| formula | space group | system | theory | theoretical bandgap [eV] | experimental value |
|---|---|---|---|---|---|
| KBa₂Os₃O₁₂ | R3̄m | - | HSE06 hybrid DFT | 0.00 | - |
| NiCoP₂O₇ | C2 | - | HSE06 hybrid DFT | 4.90 | - |
| MgLu₂GeO₆ | R3 | under biaxial strain of +1.2% in the (0001) plane | revPBE0 | 6.63 | - |
| TaSiP | P4/nmm | keeping the TaSiAs lattice | TASK | 0.00 | - |
| Hf₂Ni₄ZnGa | P3̄m1 | (112̄0) surface plane, d_slab = 10.1 Å | HSE06 hybrid DFT | 0.00 | - |
| RhI₃ | C2/m | - | r2SCAN+rVV10 | 1.15 | optical gap 1.2 eV (powder) |
| Ba3Ru2O7 | I4/mmm | - | r2SCAN meta-GGA | 0.00 | - |
| Zr2Ta2O9 | Pm | - | HSE06 hybrid DFT | 3.89 | - |
| Sr₃CoTaO₇ | Aea2 | - | HSE06 hybrid DFT | 2.47 | - |
| Zr8N3O2 | C2/m | (110) surface, 16.5 Å film | DFT (PBEsol) | 0.00 | - |
| Sr₂CaMgCd₂Sb₂As₂ | Cm | - | HSE06 hybrid DFT | 0.89 | - |
| LaRhTe | P3m1 | - | HSE06 hybrid DFT | 0.00 | - |